Formula & Symmetry & Case & Functional & Remark & Result & measured \\
\hline
Ca2MnO4 & I4/mmm & - & r2SCAN+U & - & ⟨q_Bader⟩(Ca) 1.59 e; ⟨q_Bader⟩(Mn) 2.02 e; ⟨q_Bader⟩(O) -1.30 e & - \\
RaSrSTe & R3m & - & PET-MAD-S 1.6 (machine-learned potential) & - & volume per atom 36.5 Å^3/atom & - \\
EuAmO4 & R-3m & - & DFT (r2SCAN) & - & saturation magnetization 1.50 T; Fermi-level spin polarization 100 % & - \\
NpCr₂Si₂C & P4/mmm & - & DFT (r2SCAN) & - & occupied Si 3p band centre relative to EF -3.50 eV; C 2p orbital occupancy per atom 3.1; occupied C 2p band centre relative to EF -4.23 eV & - \\
C₂H₄K₂N₂O₅ & P2₁/c & missing potassium atom, 4e (0.19, 0.74, 0.22), μi from equilibrium with the host's decomposition phases & r2SCAN+rVV10 with HSE06 band edges & further charges may be stable & formation energy (charge 0, Fermi level at VBM) 1.41 eV; formation energy (charge -1, Fermi level at VBM) 3.16 eV & - \\
RbK₂Zn₂F₇ & I4/mmm & - & DFT (r2SCAN) & - & Vzz(Rb) 0.65 ×10²¹ V/m²; ηQ(Rb) 0.00; magnitude of CQ(Rb) 2.10 MHz; highest NQR transition frequency for Rb 1.05 MHz; Vzz(K) -1.03 ×10²¹ V/m²; ηQ(K) 0.00 & - \\
santarosaite (CuB₂O₄) & - & lattice parameters and atomic positions from r2SCAN+rVV10 & hybrid DFT (HSE06) & on the structure from r²SCAN+rVV10 & ε_inf 3.15 & - \\
Na₂AmCl₆ & P4₂/mnm & - & r2SCAN+rVV10 & - & energy above the ground-state hull 37 meV atom⁻¹; energy of cohesion 3.43 eV/atom; density ρ 3.39 g/cc; SOC-corrected formation energy -2.042 eV/atom & - \\
1L-GeSe/Ir(110) & - & - & r2SCAN+rVV10 & the sheet didn't stay whole & unrelaxed work of adhesion 4.88 J/m²; WF of the contact 4.84 eV & - \\
YRhF6 & R-3 & - & DFT (r2SCAN) & - & effective mass of electrons 2.30 mₑ & - \\
In₃Sn₂GeTe₆ & C2/m & - & r2SCAN+rVV10 & - & Te 5s contribution to N(EF) in states per eV per Te atom 0.019; Te 5p contribution to N(EF) in states per eV per Te atom 0.32 & - \\
BaZn₂As₂ & Fddd & temp. 300 K & r2SCAN+rVV10 & - & phonon thermal conductivity in the a direction inside one 100 nm grain 1.5 W m⁻¹ K⁻¹; single-grain lattice thermal conductivity κl (b axis, 100 nm grain) 1.5 W m⁻¹ K⁻¹; c-axis lattice thermal conductivity of a single 100 nm grain 1.4 W m⁻¹ K⁻¹ & - \\
BiYO₃/LaLuO₃ heterojunction on BiYO₃(001) & - & - & a dielectric-dependent hybrid+SOC & this method failed a lab check: barrier for electrons & conduction band discontinuity ΔEc (positive if higher in LaLuO₃) 2.298 eV & - \\
Sr₂ZnAl₃ & Cm & (010) face, 7.0 Å thick & DFT (r2SCAN) & - & calculated band gap Eg 0.00 eV & - \\
Hf₂ZrN₂ & R3̄m & - & DFT (r2SCAN) & - & superconducting transition temperature for μ* = 0.10 0.40 K; superconducting transition temperature for μ* = 0.16 0.00 K & - \\
Rb3PrTb2Se6 & C2/m & - & r2SCAN+rVV10 & - & electron density-of-states effective mass 1.3 mₑ; electron effective density of states (Nc) at room temperature 3.8e+19 cm⁻³; energy of the next conduction band above the lowest one 0.31 eV; valence-band hole effective mass 0.75 mₑ; mdh* 1.4 mₑ; effective density of states in the valence band at room temperature 4.2e+19 cm⁻³ & - \\
Sr₂RhSbO₆ & P2₁/c & interstitial hydrogen atom, under the most favorable growth conditions for the defect & r2SCAN with HSE06 band edges & - & formation energy with the Fermi level at midgap 1.06 eV & - \\
In₂TiF₆ & P3̄m1 & - & r2SCAN+U & has imaginary modes; without LO-TO splitting & maximum zone-center phonon frequency (no LO-TO splitting) 579 1/cm & - \\
NaAlSi & P4/nmm & - & vdW-DF-cx & - & volume per atom 20.9 Å^3/atom & volume 21.03 Å³/atom (diffraction) \\
ZrTa₂N₄ & Cmcm & - & DFT (r2SCAN) & - & 400–700 nm absorption cross section per volume of a sphere in water in the small-particle limit 15 μm²/μm³; 700–1350 nm absorption cross section per volume of a sphere in water in the small-particle limit 10 μm²/μm³ & - \\
rutile-type SiO₂ & - & - & DFT (r2SCAN) & - & Vzz(Si) 1.88 ×10²¹ V/m²; ηQ(Si) 0.54; Vzz(O) -11.2 ×10²¹ V/m²; ηQ(O) 0.16; magnitude of CQ(O) 6.94 MHz; highest NQR transition frequency for O 2.07 MHz & SiO2 (P41212): field gradient asymmetry 0.125 (for O), quadrupole coupling 5.3 MHz (for O, for ¹⁷O) \\
Ni6Cu2N & Fm-3m & - & DFT (r2SCAN) & - & second-order elastic constant C11 278 GPa; second-order elastic constant C12 185 GPa; second-order elastic constant C44 95.3 GPa & - \\
ZnBeTe₂ & Pmn2₁ & - & r2SCAN+rVV10 & - & Vzz(Zn) -0.63 ×10²¹ V/m²; ηQ(Zn) 0.14; magnitude of CQ(Zn) 1.85 MHz; highest NQR transition frequency for Zn 0.554 MHz; Vzz(Be) -0.034 ×10²¹ V/m²; ηQ(Be) 0.59 & - \\
Sn3BiSbSe6 & P312 & - & r2SCAN-L & - & formation energy per atom -0.31 eV/atom & - \\
ordered Cs₀.₅Rb₀.₅CaAs₀.₅Sb₀.₅ & P4mm & - & DFT (r2SCAN) & - & unit-cell edge length a 5.276 Å; unit-cell parameter c 8.476 Å; density ρ 3.486 g/cc; average nearest-neighbour interatomic distance 3.292 Å; average distance between Cs and its 14 nearest neighbours 4.156 Å; average distance between Rb and its 14 nearest neighbours 4.183 Å & - \\
Li₄NiTaO₆ & C2 & - & hybrid DFT (HSE06) & - & calculated band gap Eg 2.19 eV & - \\
Sr₂Fe₃O₅ & Cmmm & magnetic ordering: ferromagnetic & DFT (PBEsol) & - & mean density of states in a window of roughly ±0.4 eV centred on EF 0.603 states/eV per atom; spin polarization around the Fermi energy -58.98 %; highest spin magnetic moment among all atomic sites 2.824 μ_B & - \\
Ti4InC3 & P63/mmc & - & DFT (r2SCAN) & - & C 2p orbital occupancy per atom 3.4; occupied C 2p band centre relative to EF -3.35 eV & - \\
LuPoBr & Pmmn & - & r2SCAN+rVV10 shifted to the HSE06 gap & - & index of refraction for a-polarized light (589 nm) 2.92; nb(589 nm) 3.19; refractive index for 589 nm light polarised parallel to the c-axis 2.51 & - \\
C₆H₄AgNO₂ & P2₁/c & - & r2SCAN+rVV10 & - & second-order elastic constant C46 2.3 GPa & - \\
L12 Pt₃Ag & - & - & hybrid DFT (HSE06) & - & mean density of states in a window of roughly ±0.4 eV centred on EF 0.638 states/eV per atom & - \\
a-Zn₂₀Sn₂₀O₆₀ & - & lanthanum on the tin site, mean of the individual site values & DFT (r2SCAN) & the same calculation in HSE06 failed its lab check; a learned potential made the glass & ε(0/-1) − Ev 0.18 eV & - \\